MgHgS2 in #115; GLLB-SC; directionally averaged hole effective mass (harmonic mean): 0.477 m_e
BeAl2C2 in #164; TPSS; directionally averaged hole effective mass (harmonic mean): 0.519 m_e
cubic Rb2S, +2.25% uniaxial strain along [001], other dimensions held; rSCAN (remark: doubtful); directionally averaged hole effective mass (harmonic mean): 2.784 m_e
GeSi2O6 in #21, +1% uniaxial strain along [100]; PBE (remark: doubtful); directionally averaged hole effective mass (harmonic mean): 2.779 m_e
Li4Bi2NbSbO12 in #44; LDA (remark: doubtful); directionally averaged hole effective mass (harmonic mean): 3.451 m_e
InAlP2 in P-4m2, +0.8% biaxial strain in the (100) plane; PBE+D3(BJ); directionally averaged hole effective mass (harmonic mean): 0.260 m_e; E(ε) − E(0): 1.367 meV per atom; average in-plane stress (σxx + σyy)/2 (tensile > 0): 1.174 GPa
SiGe5N8 in Pm, +1.5% biaxial strain in the (001) plane, other dimensions held; r2SCAN (remark: doubtful); directionally averaged hole effective mass (harmonic mean): 1.584 m_e
GeHfO4 in Cmmm; mBJ; directionally averaged hole effective mass (harmonic mean): 1.931 m_e
zinc-blende BP in #216, at 5 GPa; PBEsol; directionally averaged hole effective mass (harmonic mean): 0.278 m_e; G_Hill: 169.8 GPa; isotropic Young's modulus in the Voigt–Reuss–Hill (VRH) scheme: 391.4 GPa; second-order elastic constant C11: 368.4 GPa; second-order elastic constant C12: 97.34 GPa; vs measured: BP (F-43m) at ambient pressure: shear modulus 157 GPa (polycrystal, derived from nanoindentation modulus and X-ray bulk modulus), Young's modulus 324 GPa; BP (zincblende, F-43m) at ambient pressure: C11 315 GPa, C12 100 GPa (298 K, Brillouin scattering)
SnZrSe4 in #82; LDA (remark: doubtful); directionally averaged hole effective mass (harmonic mean): 0.590 m_e
ilmenite-type MgGeO3 in R-3, at 4 GPa; LDA; directionally averaged hole effective mass (harmonic mean): 1.925 m_e
beta-Ge3N4 in P63/m; PW91 (remark: doubtful); directionally averaged hole effective mass (harmonic mean): 5.545 m_e
rock-salt PbSe in #225; WC; directionally averaged hole effective mass (harmonic mean): 0.109 m_e; vs measured: hole mass 0.34 m_e (300 K)
GaAlP2 in P-4m2, +2.4% biaxial strain in the (110) plane; LDA; directionally averaged hole effective mass (harmonic mean): 0.255 m_e; E(ε) − E(0): 9.229 meV per atom; average in-plane stress (σxx + σyy)/2 (tensile > 0): 3.072 GPa
AlBN2 in #115, -1% biaxial strain in the (110) plane; PBEsol; directionally averaged hole effective mass (harmonic mean): 0.701 m_e; G_Hill: 180.1 GPa; isotropic Young's modulus in the Voigt–Reuss–Hill (VRH) scheme: 444.6 GPa; E(ε) − E(0): 2.385 meV per atom; average in-plane stress (σxx + σyy)/2 (tensile > 0): -4.723 GPa
Sn2GeSiO8 in Pmmm, +1% biaxial strain in the (100) plane; r2SCAN; directionally averaged hole effective mass (harmonic mean): 1.631 m_e; E(ε) − E(0): 2.044 meV per atom; average in-plane stress (σxx + σyy)/2 (tensile > 0): 3.480 GPa
CaCdC2O6 in #148; PBEsol; directionally averaged hole effective mass (harmonic mean): 1.933 m_e; G_Hill: 32.91 GPa; isotropic Young's modulus in the Voigt–Reuss–Hill (VRH) scheme: 88.06 GPa; highest Γ-point phonon frequency of the simulation cell: 1409 1/cm; mixing energy relative to CaCO3 and CdCO3 in the R-3c structure: -0.675 meV per atom; polycrystalline Poisson's ratio ν (Hill average): 0.338
Zn2SeTe in #115, +1% uniaxial strain along [001]; PBEsol; directionally averaged hole effective mass (harmonic mean): 0.184 m_e; E(ε) − E(0): 0.223 meV per atom; uniaxial stress (+ tensile, − compressive): 0.459 GPa
Hf4SO7 in #1, -1% uniaxial strain along [010]; PBE; directionally averaged hole effective mass (harmonic mean): 1.721 m_e
zinc-blende SiGe in F-43m, at 2 GPa; PBEsol; directionally averaged hole effective mass (harmonic mean): 0.152 m_e
Na3LiBr4 in #221; PBEsol; directionally averaged hole effective mass (harmonic mean): 0.927 m_e; G_Hill: 13.17 GPa; isotropic Young's modulus in the Voigt–Reuss–Hill (VRH) scheme: 33.15 GPa; highest Γ-point phonon frequency of the simulation cell: 169.9 1/cm; polycrystalline Poisson's ratio ν (Hill average): 0.258; polycrystalline longitudinal sound velocity: 3.490 km s⁻¹
RbLuS2 in #166, on the lattice of KLuS2; PBE; directionally averaged hole effective mass (harmonic mean): 0.491 m_e
NaTaN2 in R-3m, -2.4% biaxial strain in the (11-20) plane; r2SCAN; directionally averaged hole effective mass (harmonic mean): 0.359 m_e; E(ε) − E(0): 15.94 meV per atom; average in-plane stress (σxx + σyy)/2 (tensile > 0): -9.217 GPa
HfWO5 in #31; PBE (remark: doubtful); directionally averaged hole effective mass (harmonic mean): 4.080 m_e
cubic perovskite CsHgF3, at 5 GPa; PBEsol (remark: doubtful); directionally averaged hole effective mass (harmonic mean): 0.777 m_e
B2PSb in #160; PBE+D3; directionally averaged hole effective mass (harmonic mean): 0.256 m_e
ScBi2FeO6 in #146; PBE (remark: doubtful); directionally averaged hole effective mass (harmonic mean): 3.086 m_e
ZnGeO2 in #99; PBE (remark: doubtful); directionally averaged hole effective mass (harmonic mean): 1.022 m_e
rhodochrosite (MnCO3) in R-3c; LDA+U; directionally averaged hole effective mass (harmonic mean): 2.090 m_e; highest spin magnetic moment among all atomic sites: 4.609 μ_B; vs measured: ordered moment 5 μB (calcite, for Mn)
akimotoite (MgSiO3); PBE+D3 (remark: doubtful); directionally averaged hole effective mass (harmonic mean): 2.264 m_e
Sr3Ga3SiGe2H3 in #146; r2SCAN; directionally averaged hole effective mass (harmonic mean): 0.426 m_e
Bi5GaSe4Te5 in #156; r2SCAN+D3(BJ) (remark: doubtful: the gap is so narrow that the bands may be inverted); directionally averaged hole effective mass (harmonic mean): 0.593 m_e